## YTaGe [P4/nmm, #129]
MACE-MPA-0 (machine-learned potential) results
remark: without LO-TO splitting
highest optical phonon frequency at Γ: 180 cm⁻¹

## SrRu2O6 [P-31m, #162], +1.6% biaxial strain in the (10-10) plane, other dimensions held
r²SCAN results
remark: without LO-TO splitting
highest optical phonon frequency at Γ: 660 cm⁻¹
lab value: unstrained SrRu2O6 (layered hexagonal, Ru honeycomb, P-31m): highest zone-centre phonon = 632.5 cm⁻¹ (powder, 300 K, polarized Raman)

## ordered Hg0.5Cd0.5S0.5Se0.5 [Pmm2, #25]
GGA-PBEsol results
remark: without LO-TO splitting
highest optical phonon frequency at Γ: 253 cm⁻¹

## ordered Sc0.25Al0.75N [Amm2, #38]
GGA-PBEsol results
remark: without LO-TO splitting
highest optical phonon frequency at Γ: 719 cm⁻¹

## TiMo3S6Te2 [P3m1]
rVV10 results
remark: without LO-TO splitting
highest optical phonon frequency at Γ: 412 cm⁻¹

## Na2Sn(OH)6 [R-3, #148]
r²SCAN+rVV10 results
remark: has imaginary modes; without LO-TO splitting
highest optical phonon frequency at Γ: 3752 cm⁻¹

## ZrGa6 [Fm-3m, #225]
HSE results
remark: without LO-TO splitting
highest optical phonon frequency at Γ: 259 cm⁻¹

## SrHfN2 [P4/nmm], on the lattice of BaHfN2
r²SCAN results
remark: without LO-TO splitting
highest optical phonon frequency at Γ: 702 cm⁻¹

## La5NiPb3 [P6_3/mcm, #193]
r²SCAN results
remark: has imaginary modes; without LO-TO splitting
highest optical phonon frequency at Γ: 121 cm⁻¹

## ordered Hf0.5Zr0.5GeO4 [Cm, #8]
r²SCAN results
remark: without LO-TO splitting
highest optical phonon frequency at Γ: 797 cm⁻¹

## MgScCu2 [Fm-3m], -2% biaxial strain in the (111) plane
HSE results
remark: without LO-TO splitting
highest optical phonon frequency at Γ: 284 cm⁻¹

## half-Heusler HfRhBi
DFT-LDA results
remark: without LO-TO splitting
highest optical phonon frequency at Γ: 193 cm⁻¹

## Hf3ScP2 [P-4m2]
PET-OMat-S (machine-learned potential) results
remark: without LO-TO splitting
highest optical phonon frequency at Γ: 335 cm⁻¹

## L21 ScCo2Sn, at 10 GPa
r²SCAN results
remark: without LO-TO splitting
highest optical phonon frequency at Γ: 292 cm⁻¹

## Au6Ag [P4/mmm, #123]
SevenNet-l3i5 (machine-learned potential) results
remark: without LO-TO splitting
highest optical phonon frequency at Γ: 141 cm⁻¹

## HfSn3S6Se2 [R-3m]
r²SCAN results
remark: without LO-TO splitting
highest optical phonon frequency at Γ: 332 cm⁻¹

## V5S4 [I4/m, #87]
r²SCAN results
remark: has imaginary modes; without LO-TO splitting
highest optical phonon frequency at Γ: 387 cm⁻¹

## Zr4Ru [R-3m, #166]
SevenNet-0 (machine-learned potential) results
remark: doubtful: it relaxed to a cell whose proportions differ from the given one's by over 8%; without LO-TO splitting
highest optical phonon frequency at Γ: 205 cm⁻¹

## SrLa2S2F4 [I4/mmm]
r²SCAN results
remark: without LO-TO splitting
highest optical phonon frequency at Γ: 381 cm⁻¹

## Ag2VF6 [P4_2/mnm, #136]
r²SCAN+U results
remark: has imaginary modes; without LO-TO splitting
highest optical phonon frequency at Γ: 613 cm⁻¹

## AlBr2 [C2/m, #12], on the lattice of GaBr2
PBEsol+D4 results
remark: doubtful: it relaxed to a cell whose proportions differ from the given one's by over 8%; without LO-TO splitting
highest optical phonon frequency at Γ: 472 cm⁻¹

## Sr2PtCu [R3m, #160], on the lattice of Sr2NiCu
GGA-PBEsol results
remark: without LO-TO splitting
highest optical phonon frequency at Γ: 254 cm⁻¹

## Ca2AuZn2 [Immm, #71]
r²SCAN results
remark: without LO-TO splitting
highest optical phonon frequency at Γ: 211 cm⁻¹

## ordered CdCuAs0.75P0.25 [I4mm, #107], on the lattice of Mg4Cu4As3P
r²SCAN results
remark: without LO-TO splitting
highest optical phonon frequency at Γ: 293 cm⁻¹